DFT results

[DFT-PBEsol] CuAu-ordered Ga2PAs: orientationally averaged effective hole mass (harmonic average) = 0.143 mₑ, G_VRH = 47.97 GPa, VRH Young's modulus = 119.1 GPa, C11 = 149.4 GPa, C12 = 26.53 GPa
[PET-OMAD-S+D3(BJ) (machine-learned potential)] mercury telluride (HgTe) [F-43m], 2 GPa: volume per atom = 32.1 Å^3/atom; vs measured: HgTe (F-43m) at ambient pressure: volume 33.85 Å³/atom (diffraction)
[r²SCAN+rVV10] KPdTlAs2 [Cmcm]: min ω_opt(Γ) = 27 cm-1, maximum phonon frequency ω_max at Γ (with NAC) = 276 cm-1
[G0W0@r²SCAN] β-LiAsSe2: minimum direct G0W0 band gap (r2SCAN starting point) = 1.37 eV, Eg,dir − Eg (G0W0 on r2SCAN) = 0.07 eV; vs measured: optical gap 1.06 eV (at an unstated temperature)
[DFT (r2SCAN)] Fe2Sr2OSe2F2 [I4/mmm]: bulk modulus B = 74 GPa
[vdW-DF-cx] silver barium tin sulfide (Ag2BaSnS4) [I222]: heat of formation = -0.81 eV/atom
[DFT (r2SCAN)] HfCu2Zn [Fm-3m]: bulk modulus B = 145 GPa
[PBE+D3(BJ)] Na3LiBr4 [Pm-3m]: me* = 0.33 mₑ
[hybrid DFT (HSE06)] sodium copper phosphide (Na3Cu3P2) [R-3m]: calculated band gap Eg = 1.00 eV
[HSE03] Sb2Te3, isolated sheet: calculated direct band gap = 1.069 eV
[DFT-PBE] Sc3W15Au2 [P4/mmm]: crystallographic density Dx = 16.08 g/cm³, formation energy ΔEcp relative to the most competing phases = 48 meV/atom, cohesive energy Ec = 7.35 eV/atom, total DOS at the Fermi energy = 0.55 per eV per atom
[DFT (r2SCAN)] calcium iron oxide (Ca4FeO5) [R-3m] (remark: the magnetic order is undecided): maximum atomic magnetic moment μ_max = 3.52 μ_B, spontaneous magnetization = 0.36 T, energy of the lowest non-ferromagnetic order relative to the ferromagnetic state = 0.0 meV per magnetic atom